- ZnK2Ge2O6 (space group C2221), In on the Zn site (InZn), 1/4 substitution: HSE06 theoretical largest eigenvalue gap in the neighborhood of the Fermi level 4.097 eV, theoretical highest occupied to lowest unoccupied eigenvalue gap 0.000 eV
- Ga2CaP2 (space group P63/mmc): HSE06 with spin–orbit coupling thermoelectric power of the undoped crystal at 600 K 64 μV K⁻¹, thermoelectric power of the undoped crystal at 900 K 10 μV K⁻¹
- AlSO2Cl3 (space group P-1): r2SCAN+rVV10 electron effective mass 7.30 m_e
- MoSn2O6 (space group P321): r2SCAN+U splitting between the top valence band and the next same-spin band 0.00 eV
- Rb2AgHgCl6 (space group P21/c): r2SCAN+rVV10 rubidium electric field gradient (Vzz) -1.77 ×10²¹ V/m², (Vxx − Vyy)/Vzz at the Rb site 0.79, Rb quadrupolar coupling magnitude 5.70 MHz, highest Rb NQR frequency 3.13 MHz
- Ru2BiLaO7 (space group Imma): r2SCAN Bi quadrupolar coupling magnitude 121 MHz, highest Bi NQR frequency 20.2 MHz
- In3AlN4 (space group R-3m): LDA volume per atom 11.3 Å³ per atom
- MgBa6Si2 (space group Immm): r2SCAN interstitial electron count per f.u. 0.22
- tetragonal CsAuCl3 perovskite (space group I4/mmm): revPBE+D3 volume per atom 31.1 Å³ per atom; vs measured: volume = 30.49 Å³/atom (diffraction)
- Cu2La2O2SeS (space group P4mm): r2SCAN oxygen 2p occupation number per atom 4.7, occupied O 2p band center relative to the valence band maximum -3.54 eV, selenium 4p occupation number per atom 4.8, occupied Se 4p band center relative to the valence band maximum -3.40 eV, sulfur 3p occupation number per atom 4.9, occupied S 3p band center relative to the valence band maximum -3.98 eV
- amorphous Si58B32Al10 oxide: r2SCAN+rVV10 (remark: a learned potential made the glass) mean Z*_Al 2.66 e, mean Z*_B 2.19 e, mean Z*_O -1.59 e, mean Z*_Si 3.22 e
- NbCeO4I (space group C2/m): r2SCAN I quadrupolar coupling magnitude 923 MHz, highest I NQR frequency 268 MHz
- AlPd2Hf2Sb (space group I-42d), Sb 3d XPS peak, reference: antimony, in space group 166: r2SCAN electron binding energy with the valence band edge Ev taken as zero 527.96 eV, core-level ΔEb -0.24 eV, initial-state contribution to the core-level shift -0.62 eV, BE shift due to core-hole screening 0.38 eV
- ordered BaTe0.2S0.8 (space group C2/m): r2SCAN+rVV10 shifted to the HSE06 gap refractive index extrapolated to infinite wavelength 2.17, electronic contribution to the dielectric constant 4.71, optical constant n at 589 nm 2.30, zero-frequency electronic birefringence Δn(0) 0.005, 589 nm birefringence 0.010, direct-transition absorption onset at α = 1 × 10⁴ cm⁻¹ 2.75 eV
- HfMoSe4 (space group C2/m): LDA density of states within about 0.2 eV of the Fermi energy 0.774 states/eV per atom, maximum site-projected spin moment 0.000 Bohr magnetons
- MoV (space group P4/nmm): PBEsol lowest zone-centre optic mode frequency (negative when imaginary) 155.9 cm⁻¹, phonon-limited in-plane resistivity ρab at 300 K 5.827 μΩ cm, phonon-induced electrical resistivity in the c direction at 300 K 6.343 μΩ cm, λep 0.303, electron mean free path (EMFP) at 300 K 11.17 nm